Table 2. First ionization energy of some elements
Element	IE (kJ/mol)
chromium	653
aluminum	578
argon	1521
antimony	831